At the DFT-r2SCAN level, Sc$_2$AgIn$_3$ (space group Pmm2, No. 25) shows a formation energy of -0.4 eV per atom.

According to DFT-r2SCAN, LaYIn2 (space group Fm-3m) has a shear modulus of 25 GPa and a Young's modulus of 65 GPa.

According to DFT-r2SCAN, Y$_2$Au$_{12}$Si$_7$ (space group P-3, No. 147) has an electrons per atom (filled shells, Y 4d) of 2.1, a band centre from the Fermi level (filled shells, Y 4d) of -3.12 eV, an electrons per atom (filled shells, Au 5d) of 9.6, a band centre from the Fermi level (filled shells, Au 5d) of -5.57 eV, an electrons per atom (filled shells, Si 3p) of 3.1 and a band centre from the Fermi level (filled shells, Si 3p) of -4.42 eV.

According to rVV10, Pt$_3$SeS$_5$ (space group Cm, No. 8) (remark: without LO-TO splitting) has a highest zone-center phonon frequency of 328 cm⁻¹.

At the HSE06+SOC level, holes in AgAl3As2Te2 (space group P-4m2) shows a Seebeck coefficient at 300 K (doping 1e+18 per cm³) of 637 μV/K, a Seebeck coefficient at 300 K (doping 1e+19 per cm³) of 442 μV/K, a Seebeck coefficient at 300 K (doping 1e+20 per cm³) of 260 μV/K and a Seebeck coefficient at 300 K (doping 1e+21 per cm³) of 79 μV/K.

According to r²SCAN+D3(BJ), C$_{13}$H$_9$NSe (space group P2$_1$2$_1$2$_1$, No. 19) (P = 1 GPa) has a lattice constant a of 5.654 Å, a lattice constant b of 8.553 Å, a lattice constant c of 19.39 Å, a density of 1.829 g/cm³, a mean distance to the nearest neighbour of 1.174 Å and a shortest distance from C to its first shell of neighbours of 1.079 Å. As measured, C13H9NSe (P212121) has a = 5.888, b = 8.761, c = 20.308 Å (163 K, diffraction, on the paper's own axes).

According to TPSS, spinel ZnGa$_2$O$_4$ (space group Fd-3m, No. 227) has a calculated band gap of 2.6 eV.

At the DFT-r2SCAN level, LiC6 (space group P6/mmm) shows a daylight through a 10 nm film of 92 %, a width of hyperbolic range of 1.09 eV and a mean interband ε2 from 800 to 2500 nm of 0.91.

According to DFT-r2SCAN, Cd4SnTe5 (space group I4/mmm) has a lowest optical phonon at the zone centre (negative if imaginary) of 27.19 cm⁻¹.

According to DFT-HSE06, ScTaCo$_2$Bi$_2$ (space group Pmn2$_1$, No. 31) has a lattice constant a of 4.290 Å, a lattice constant b of 8.584 Å, a lattice constant c of 6.075 Å, a density of 11.31 g/cm³, a mean distance to the nearest neighbour of 2.531 Å and a shortest distance between two atoms of 2.404 Å.

According to r²SCAN shifted to the HSE06 gap, Na$_2$HfSe$_2$S (space group C2/m, No. 12) has a refractive index at 589 nm (nearly perpendicular to the ab plane) of 2.53, a refractive index at 589 nm (along b) of 2.71 and a refractive index at 589 nm (at 8° from a) of 2.78.

At the DFT-r2SCAN level, PdAlIrO$_6$ (space group P-31c, No. 163) shows a sizes of spin moments (with spin-orbit coupling, Ir) of 0.57 μB, a sizes of spin moments (with spin-orbit coupling, O) of 0.12 μB and a net spin moment (with spin-orbit coupling) of 1.58 μB per formula unit.